tetragonal Sc3Pd2Ni (#123) by PBEsol+DMFT -> Sommerfeld constant 8.892 mJ/(mol K²)
B27-titanium monoboride (TiB), -1.2% equibiaxial strain in (010) by PBEsol+DMFT -> Sommerfeld constant 2.606 mJ/(mol K²) [experimental value: unstrained TiB (Pnma): Sommerfeld coefficient 2.96 mJ/(mol K²)]
trigonal Lu3IrCo2 (#164), using the Sc3IrCo2 cell parameters by PBEsol+DMFT -> Sommerfeld constant 9.618 mJ/(mol K²)
tetragonal NbW7 (#123) by PBEsol+DMFT -> Sommerfeld constant 6.736 mJ/(mol K²)
Ruddlesden–Popper Sr3V2O7 (I4/mmm), +3.6% uniaxial strain along [100], other dimensions held by PBEsol+DMFT -> Sommerfeld constant 24.31 mJ/(mol K²)
Pd3Sb (Pm-3m), on the lattice of Ni3Sb by PBEsol+DMFT -> Sommerfeld constant 5.460 mJ/(mol K²)
tetragonal Hf3PdNi2 (#123) by PBEsol+DMFT -> Sommerfeld constant 14.124 mJ/(mol K²)
delafossite PdCoO2 (#166) by PBEsol+DMFT -> Sommerfeld constant 1.432 mJ/(mol K²) [experimental value: Sommerfeld coefficient 1.28 mJ/(mol K²)]
tetragonal MgRuGa (#107) by PBEsol+DMFT -> Sommerfeld constant 3.267 mJ/(mol K²)
hexagonal MoRuGe (11-20) (#187), 6.3 Å thick film by PBEsol+DMFT -> Sommerfeld constant 7.944 mJ/(mol K²)
orthorhombic Y2NiZnSi2 (#25) by PBEsol+DMFT -> Sommerfeld constant 8.652 mJ/(mol K²)
cubic HfRuNiAl (#216) by PBEsol+DMFT -> Sommerfeld constant 7.428 mJ/(mol K²)
trigonal cobalt monoaluminide (CoAl) (#156) by PBEsol+DMFT -> Sommerfeld constant 15.304 mJ/(mol K²)
tetragonal PtNiSi (001) (#129), 12.0 Å thick film by PBEsol+DMFT -> Sommerfeld constant 1.908 mJ/(mol K²)
orthorhombic MnCo2Ga8 (#65) by PBEsol+DMFT -> Sommerfeld constant 28.75 mJ/(mol K²)
tetragonal LaMnSiN (#129), under uniaxial strain of -2.4% in the [001] direction by PBEsol+DMFT -> Sommerfeld constant 30.720 mJ/(mol K²)
monoclinic LaNiO3 (010) (#15), 8.2 Å thick film by PBEsol+DMFT -> Sommerfeld constant 14.270 mJ/(mol K²)
monoclinic Sc2Mn2Ga2C (#12) by PBEsol+DMFT -> Sommerfeld constant 15.428 mJ/(mol K²)
cubic perovskite BaMoO3, (001)-plane biaxial strain: +3.6%, cell clamped out of plane by PBEsol+DMFT -> Sommerfeld constant 11.240 mJ/(mol K²)
tetragonal TiAuIn2 (#123), -3.6% axial strain along [001] at fixed cross-section by PBEsol+DMFT -> Sommerfeld constant 5.612 mJ/(mol K²)
monoclinic Ni2Fe2Co3 (#8) by PBEsol+DMFT -> Sommerfeld constant 92.47 mJ/(mol K²)
tetragonal Ni2PtPd (#123) by PBEsol+DMFT -> Sommerfeld constant 39.016 mJ/(mol K²)
cubic BaSrNb2O6 (#225), at a pressure of 5 GPa by PBEsol+DMFT -> Sommerfeld constant 7.87 mJ/(mol K²)
tetragonal CoMg3In (#123) by PBEsol+DMFT -> Sommerfeld constant 7.770 mJ/(mol K²)